Experimental results

When Ni5P4 (P63mc, Z = 4, 293 K, diffraction) is measured, the conventional cell volume is 439 Å³.
When YCrO3 (Pnma, Z = 4, powder, X-ray diffraction) is measured, the conventional cell volume is 218 Å³.
Researchers measured Cs6InAs3 (P21/m, 20 atoms per cell, diffraction) and found that its conventional cell volume is 797 Å³.
When Ca4P7Ir8 (P21/m, 38 atoms per cell, diffraction) is measured, the conventional cell volume is 639 Å³.
When SrFe4Sb12 (filled skutterudite, Im-3, 34 atoms per cell) is measured, the conventional cell volume is 773 Å³.
When Ba2CdReO6 (Fm-3m, Z = 4, 300 K, synchrotron X-ray powder diffraction) is measured, the conventional cell volume is 577 Å³.
Researchers measured AgNO3 (calcite type (NaNO3 structure), hexagonal cell, R-3c, hexagonal axes, Z = 6, 437 K) and found that its conventional cell volume is 400 Å³.
Researchers measured MnCo2O4 (alloy, Fd-3m, 56 atoms per cell, powder XRD) and found that its conventional cell volume is 573 Å³.